formula, symmetry, case, functional, atomic volume [Å³ per atom], measured
ordered Cs0.5Na0.5GeH3, Pm, -, DFT-PBEsol, 18.4, -
LaIrSbO6, P-31c, -, SevenNet-l3i5 (machine-learned potential), 14.3, -
Ti4AuC2As, P-6m2, "ε_[11-20] = +1.5%, uniaxial", PET-OMat-S (machine-learned potential), 13.8, -
P4Ta2O11, P-1, -, DFT-r2SCAN, 15.1, -
Nb3V2Fe, P2/m, -, DFT-r2SCAN, 15.0, -
CsRbPdH2, R3m, -, r2SCAN+rVV10, 29.8, -
Rb3K4LiI8, R-3m, -, r2SCAN+rVV10, 43.3, -
Y3Co2Ga, P4/mmm, -2.25% (001) biaxial strain, SevenNet-l3i5 (machine-learned potential), 19.9, -
Sc4NiPt3Sb4, P-43m, -, DFT-PBEsol, 20.3, -
La2Ag2O2TeS, P4mm, -, DFT-r2SCAN, 20.6, -
K2SnCl2I4, C2/m, -, DFT-PBEsol, 36.1, -
pseudowollastonite-type SrSiO3, -, -0.8% (100) biaxial strain, DFT-HSE06, 14.8, "unstrained SrSiO3 (C2/c): volume = 14.92 Å³/atom (293 K, diffraction)"